Computed values

zinc-blende gallium phosphide (#216), under biaxial strain of -1.5% in the (001) plane by PBEsol0 => calculated E_gap 2.70 eV [experimental value: unstrained GaP (F-43m): band gap = 2.26 eV (300 K)]
cubic ScLa₃P₄ (#221) by PBEsol => calculated E_gap 0.00 eV
Cu3NbSe4 (P-43m), on the lattice of Cu3NbS4 by HSE06 => calculated E_gap 2.12 eV [experimental value: unstrained Cu3NbSe4 (P-43m): band gap = 2.14 eV (powder, optical absorption)]
rhombohedral NaNCO (#160) by PBE0 => calculated E_gap 6.73 eV
cubic SrBa (#227) by r2SCAN => calculated E_gap 0.00 eV
tetragonal SnHgTl₂S₄ (#121) by HSEsol => calculated E_gap 1.35 eV
rhombohedral Dy₄Ba₃O₉ (#155) by HSE06 (remark: 4f levels left out) => calculated E_gap 4.72 eV
tetragonal BiBa₄NTe (#107) by HSE06 => calculated E_gap 1.03 eV